rhombohedral Na2SnGeCl6 [R3, no. 146] was studied in r2SCAN+rVV10, where its formation energy relative to the convex hull equals 31 meV atom⁻¹, its cohesive energy E_c equals 3.25 eV/atom, its D_calc equals 2.64 g cm⁻³ and its ΔE_f with SOC equals -1.481 eV/atom.
Within r2SCAN+rVV10, monoclinic Sr2PuCl8 [C2/m, no. 12] is found to have a formation energy relative to the convex hull of 51 meV atom⁻¹, a cohesive energy E_c of 4.17 eV/atom, a D_calc of 3.67 g cm⁻³ and a ΔE_f with SOC of -2.535 eV/atom.
monoclinic Na3Tm2BiS6 [C2/m, no. 12] was studied in r²SCAN (remark: 4f levels left out), where its formation energy relative to the convex hull equals 1 meV atom⁻¹, its D_calc equals 4.95 g cm⁻³ and its ΔE_f with SOC equals -1.700 eV/atom.
RbMgAsCl6 [P312] was studied in r2SCAN+rVV10, where its formation energy relative to the convex hull equals 60 meV atom⁻¹, its cohesive energy E_c equals 3.13 eV/atom and its D_calc equals 2.52 g cm⁻³.
monoclinic Al2VCl8 [C2/c, no. 15] was studied in r2SCAN+U+rVV10, where its formation energy relative to the convex hull equals 24 meV atom⁻¹ and its D_calc equals 2.34 g cm⁻³.
Within r2SCAN+rVV10, orthorhombic Rb7H5S [Cmcm, no. 63] is found to have a formation energy relative to the convex hull of 22 meV atom⁻¹, a cohesive energy E_c of 2.06 eV/atom and a D_calc of 2.83 g cm⁻³.
monoclinic Li2Sr2ZrS5 [C2/m, no. 12] was studied in r²SCAN, where its formation energy relative to the convex hull equals 25 meV atom⁻¹, its cohesive energy E_c equals 4.72 eV/atom and its D_calc equals 3.38 g cm⁻³.
Within r2SCAN+rVV10, triclinic C9H12N2O7S [P-1, no. 2] is found to have a formation energy relative to the convex hull of 153 meV atom⁻¹, a cohesive energy E_c of 4.77 eV/atom and a D_calc of 1.71 g cm⁻³.
triclinic C10H15N5O6PbS2 [P-1, no. 2] was studied in r2SCAN+rVV10, where its formation energy relative to the convex hull equals 166 meV atom⁻¹, its cohesive energy E_c equals 4.61 eV/atom, its D_calc equals 2.42 g cm⁻³ and its ΔE_f with SOC equals -0.436 eV/atom.
Within r2SCAN+rVV10, monoclinic Sr2GeP2 [P21/c, no. 14] is found to have a formation energy relative to the convex hull of 20 meV atom⁻¹, a cohesive energy E_c of 4.04 eV/atom and a D_calc of 4.00 g cm⁻³.
Within r2SCAN+U+rVV10, monoclinic Tl2MgMnCl6 [P21/c, no. 14] is found to have a formation energy relative to the convex hull of 13 meV atom⁻¹, a D_calc of 4.76 g cm⁻³ and a ΔE_f with SOC of -1.580 eV/atom.
Within r2SCAN+rVV10, orthorhombic CsEuAt3 [Cmcm, no. 63] is found to have a formation energy relative to the convex hull of 0.0 meV atom⁻¹, a D_calc of 6.23 g cm⁻³ and a ΔE_f with SOC of -1.476 eV/atom.
trigonal Tl3IBr2 [P-3m1, no. 164] was studied in r2SCAN+rVV10, where its formation energy relative to the convex hull equals 30 meV atom⁻¹, its cohesive energy E_c equals 2.76 eV/atom, its D_calc equals 6.58 g cm⁻³ and its ΔE_f with SOC equals -0.764 eV/atom.
Within r2SCAN+rVV10, monoclinic NaLiHgSe2 [C2/m, no. 12] is found to have a formation energy relative to the convex hull of 37 meV atom⁻¹, a cohesive energy E_c of 2.67 eV/atom, a D_calc of 5.32 g cm⁻³ and a ΔE_f with SOC of -0.895 eV/atom.
In experiments on PbWO4 (I41/a), the density is 8.3 g/cm³ (scheelite, single crystal) and the formation enthalpy is -1.937 eV/atom (298 K, Kubaschewski's thermochemical tables). Within r²SCAN, scheelite-type PWO [I41/a, no. 88] is found to have a formation energy relative to the convex hull of 0.0 meV atom⁻¹, a cohesive energy E_c of 5.78 eV/atom, a D_calc of 8.36 g cm⁻³ and a ΔE_f with SOC of -2.014 eV/atom.
CsKEu2Sb2 [P4mm] was studied in r2SCAN+rVV10, where its formation energy relative to the convex hull equals 45 meV atom⁻¹, its cohesive energy E_c equals 2.94 eV/atom, its D_calc equals 4.61 g cm⁻³ and its ΔE_f with SOC equals -0.923 eV/atom.
Within r2SCAN+rVV10, triclinic C18H6F10 [P-1, no. 2] is found to have a formation energy relative to the convex hull of 364 meV atom⁻¹, a cohesive energy E_c of 5.28 eV/atom and a D_calc of 1.90 g cm⁻³.
tetragonal CsNa2Pb2Br7 [I4/mmm, no. 139] was studied in r2SCAN+rVV10, where its formation energy relative to the convex hull equals 42 meV atom⁻¹, its cohesive energy E_c equals 3.09 eV/atom, its D_calc equals 4.65 g cm⁻³ and its ΔE_f with SOC equals -1.408 eV/atom.
RbCuGa2Cl8 [P-3] was studied in r2SCAN+rVV10, where its formation energy relative to the convex hull equals 17 meV atom⁻¹, its cohesive energy E_c equals 3.26 eV/atom and its D_calc equals 3.20 g cm⁻³.
Within r2SCAN+rVV10, orthorhombic CsNaZrS3 [Cmcm, no. 63] is found to have a formation energy relative to the convex hull of 37 meV atom⁻¹, a cohesive energy E_c of 4.57 eV/atom and a D_calc of 3.34 g cm⁻³.
monoclinic CoHF3 [P21/c, no. 14] was studied in r2SCAN+U+rVV10, where its formation energy relative to the convex hull equals 35 meV atom⁻¹ and its D_calc equals 3.75 g cm⁻³.
monoclinic K2Zn3SnP4 [Cm, no. 8] was studied in r²SCAN, where its formation energy relative to the convex hull equals 10 meV atom⁻¹, its cohesive energy E_c equals 2.75 eV/atom, its D_calc equals 3.74 g cm⁻³ and its ΔE_f with SOC equals -0.454 eV/atom.
rhombohedral Ge2TeSe [R3m, no. 160] was studied in r2SCAN+rVV10, where its formation energy relative to the convex hull equals 85 meV atom⁻¹, its cohesive energy E_c equals 3.40 eV/atom, its D_calc equals 5.44 g cm⁻³ and its ΔE_f with SOC equals -0.066 eV/atom.
Within r²SCAN, trigonal Rb3SrMg2F9 [P-3m1, no. 164] is found to have a formation energy relative to the convex hull of 28 meV atom⁻¹, a cohesive energy E_c of 4.60 eV/atom and a D_calc of 4.04 g cm⁻³.
Ca5Sn2Te2 [Cmce] was studied in r2SCAN+rVV10, where its formation energy relative to the convex hull equals 0.0 meV atom⁻¹, its cohesive energy E_c equals 3.87 eV/atom, its D_calc equals 4.22 g cm⁻³ and its ΔE_f with SOC equals -1.308 eV/atom.
monoclinic Fe4(C2O4)(PO4)2·2H2O [P21/c, no. 14] was studied in r2SCAN+U+rVV10, where its formation energy relative to the convex hull equals 30 meV atom⁻¹ and its D_calc equals 3.35 g cm⁻³.
BaPbSiS4 [P21/m] was studied in r2SCAN+rVV10, where its formation energy relative to the convex hull equals 0.0 meV atom⁻¹, its cohesive energy E_c equals 4.55 eV/atom, its D_calc equals 4.68 g cm⁻³ and its ΔE_f with SOC equals -1.304 eV/atom.
Within r²SCAN, rhombohedral TlAtO3 [R3m, no. 160] is found to have a formation energy relative to the convex hull of 10 meV atom⁻¹, a D_calc of 8.78 g cm⁻³ and a ΔE_f with SOC of -0.406 eV/atom.
Within r²SCAN, hexagonal NaBaPtH3 [P63/mmc, no. 194] is found to have a formation energy relative to the convex hull of 30 meV atom⁻¹, a cohesive energy E_c of 3.18 eV/atom, a D_calc of 6.05 g cm⁻³ and a ΔE_f with SOC of -0.538 eV/atom.
cubic Cs2BaOsO6 [Fm-3m, no. 225] was studied in r²SCAN, where its formation energy relative to the convex hull equals 0.0 meV atom⁻¹, its cohesive energy E_c equals 4.68 eV/atom, its D_calc equals 6.26 g cm⁻³ and its ΔE_f with SOC equals -1.822 eV/atom.
orthorhombic SrZnOSe [Pnma, no. 62] was studied in r²SCAN, where its formation energy relative to the convex hull equals 21 meV atom⁻¹, its cohesive energy E_c equals 4.14 eV/atom and its D_calc equals 4.90 g cm⁻³.
RbK2GeF8 [P2/m] was studied in r²SCAN, where its formation energy relative to the convex hull equals 17 meV atom⁻¹, its cohesive energy E_c equals 3.86 eV/atom and its D_calc equals 3.37 g cm⁻³.